* pilsenite (Bi4Te3) (R-3m, rhombohedral): r2SCAN+D4 volume 33.4 Å³ per atom; vs experimental value: volume = 34.22 Å³/atom (diffraction)
* Cs2NpI4Cl2 (C2/m, monoclinic): r2SCAN+rVV10 volume 41.1 Å³ per atom
* Fd-3m La2Zr2O7(110) on I-42d CuInS2(110): r2SCAN+rVV10 work of separation 0.73 J/m², shortest distance across 2.04 Å, interface dipole -1.48 eV
* intermetallic Sc2ZrPd (P4/mmm, tetragonal): r2SCAN meta-GGA shear modulus 37.1 GPa, Young's modulus 97.5 GPa, Poisson ratio 0.31, density 5.72 g/cm³, hydrostatic bulk modulus 84.7 GPa, universal anisotropy index 0.38
* intermetallic LaAu4Zn3 (P4/mmm, tetragonal): r2SCAN meta-GGA density 11.70 g/cm³, mean distance to the nearest neighbour 2.651 Å, lattice constant a 4.536 Å, lattice constant c 7.745 Å, mean distance from the Zn site to its first shell of neighbours 2.608 Å
* Ba2Ca2BiSbO (I4mm, tetragonal), electrons: r2SCAN+SOC (remark: The undoped crystal's own electrons and holes change the coefficient by 10 μV/K or more up to 10¹⁸ per cm³ at 600 K and up to 10¹⁹ at 900 K, and the second set's often at heavier doping and lower temperature too. Those values hang on the gap, and on giving electrons and holes the same relaxation time. r2SCAN usually makes a gap too narrow. HSE06 gives these bands a gap of 0.39 eV) Seebeck coefficient at 300 K (doping 1e+18 per cm³) -297 μV/K, Seebeck coefficient at 300 K (doping 1e+19 per cm³) -129 μV/K, Seebeck coefficient at 300 K (doping 1e+20 per cm³) -42 μV/K
* amorphous zinc silicon oxide (Zn0.73Si0.27O1.27): r2SCAN+rVV10 (remark: a learned potential made the glass; this method failed its lab check; its conductivities tend to be low) Allen-Feldman thermal conductivity (600 K) 0.751 W/(m K)
* RuIrCu2Al8 (C222): HISS density of states within about 0.4 eV of the Fermi level 0.299 states/eV per atom
* copper manganese hafnium sulfide (CuMnHfS4) (Imma, orthorhombic), at T = 600 K: r2SCAN meta-GGA frequency below which heat is carried (50%) 35 cm-1, frequency below which heat is carried (90%) 106 cm-1
* Sc3P2Te (P-3m1, trigonal): r2SCAN meta-GGA elastic constant (C11) 171 GPa, elastic constant (C12) 44.9 GPa, elastic constant (C13) 54.7 GPa, elastic constant (C33) 157 GPa, elastic constant (C44) 71.0 GPa, elastic constant (C14) 15.0 GPa
* α-tin(II) fluoride (C2/c, monoclinic): r2SCAN meta-GGA vibrational free energy (50 K) 34 meV/atom, vibrational free energy (100 K) 29 meV/atom, vibrational free energy (200 K) 8 meV/atom, vibrational free energy (298 K) -23 meV/atom, vibrational free energy (600 K) -161 meV/atom, vibrational free energy (1000 K) -402 meV/atom
* NaGdOSe (I-4m2, tetragonal): r2SCAN meta-GGA field gradient Vzz (Na) 0.33 ×10²¹ V/m², field gradient's asymmetry (Na) 0.47, quadrupole coupling size (Na) 0.833 MHz, highest NQR line (Na) 0.431 MHz, field gradient Vzz (Gd) -16.3 ×10²¹ V/m², field gradient's asymmetry (Gd) 0.31
* WPt5P (P4/mmm): r2SCAN meta-GGA volume 15.3 Å³ per atom
* barium gold germanide (Ba2AuGe) (Cmcm, orthorhombic): r2SCAN meta-GGA elastic constant (C11) 58.0 GPa, elastic constant (C12) 19.4 GPa, elastic constant (C13) 24.8 GPa, elastic constant (C22) 29.2 GPa, elastic constant (C23) 14.5 GPa, elastic constant (C33) 50.4 GPa
* HfSiO4 (hafnium orthosilicate), helium diffusing interstitially, zircon-type, net charge 0: RPA+ on r2SCAN's orbitals (remark: this method missed its lab check) migration barrier (along [0 0 1]) 0.06 eV
* molybdenum tin sulfide (Mo2SnS6) (P-3m1, trigonal): r2SCAN meta-GGA density of states within about 0.2 eV of the Fermi level 0.273 states/eV per atom
* scandium tungsten oxide (Sc6WO12) (R-3, rhombohedral): derived from HSE06, and from the study of self-trapping (r2SCAN, with the carrier's self-interaction removed), with any spin-orbit correction calculated band gap, with any spin-orbit shift, less the depth of the self-trapped electron's level 2.90 eV
* lanthanum rhodium iridium germanide (La2RhIr4Ge3) (P-4m2, tetragonal): r2SCAN meta-GGA unscreened plasma energy of free electrons 2.45 eV, least unscreened plasma energy over polarisations 1.76 eV, lowest plasmon 15.10 eV, sunlight absorbed by an opaque piece 46 %, daylight through a 10 nm film 28 %, width of hyperbolic range 0.00 eV
* intermetallic Ag2Cu3Zn (P4/mmm, tetragonal): v2-sregTM density of states within about 0.2 eV of the Fermi level 0.295 states/eV per atom
* intermetallic Cu3Ag (C2/m, monoclinic): r2SCAN meta-GGA elastic constant (C44) 43.4 GPa, elastic constant (C55) 59.8 GPa, elastic constant (C66) 73.9 GPa, elastic constant (C15) 34.0 GPa, elastic constant (C25) -6.5 GPa, elastic constant (C35) -31.3 GPa
* C11H9ClN2O2 (P-1): r2SCAN+rVV10 gap slope with pressure -45.9 meV/GPa, calculated gap slope with log volume 0.53 eV, calculated least direct gap slope with log volume 0.40 eV, hydrostatic bulk modulus 11.7 GPa
* Ag2SiS3 (P21/c, monoclinic), +1% [010] uniaxial strain: DFT (PBEsol) volume 20.5 Å³ per atom
* NbCrB2 (Amm2): r2SCAN meta-GGA reflectance (450 nm) 48 %, reflectance (550 nm) 50 %, reflectance (633 nm) 52 %, reflectance (650 nm) 51 %
* BaZnBe2(BO3)2F2 (P-3, trigonal): r2SCAN meta-GGA electron mass (in the ab plane) 0.59 m_e, electron mass (along c) 0.69 m_e
* MgHf2TaN4 (P4/mmm): r2SCAN meta-GGA bulk modulus 276 GPa
* intermetallic IrRh2Ga3 (P4/mmm, tetragonal): DFT-LDA calculated band gap 0.00 eV
* C2H5O5P (P212121, orthorhombic): r2SCAN+rVV10 hole mass (along c) 23 m_e, hole mass (along b) 47 m_e
* Pd8GeSb2 (Immm): r2SCAN meta-GGA colour CIELAB (L*) 80, colour CIELAB (a*) 1, colour CIELAB (b*) 5, colour CIELAB (C*) 5
* Hf3O3N2 (Cm, monoclinic), missing nitrogen atom, on the 2a site, fractional coordinates 0.82, 0, 0.06: r2SCAN with HSE06 band edges (remark: further charges may be stable) transition level above valence band (0/-1) 4.16 eV, transition level below conduction band (0/-1) 0.38 eV
* BaBi2B4O10(010) (P21/c, monoclinic), O (out of BaBO2) termination above half a layer of O, O, BaBO (out of BaBO2) and B: r2SCAN meta-GGA surface energy 0.94 J/m²
* Cs3PS3 (R3m, rhombohedral): MACE-MPA-0 (machine-learned potential) bulk modulus 15 GPa
* AlAs0.1875P0.8125/AlP on AlAs0.1875P0.8125(001): HSE06+SOC electron barrier from the first layer into the second -0.0741 eV, hole barrier from the first layer into the second 0.111 eV, calculated first layer's gap 2.15 eV, calculated second layer's gap 2.18 eV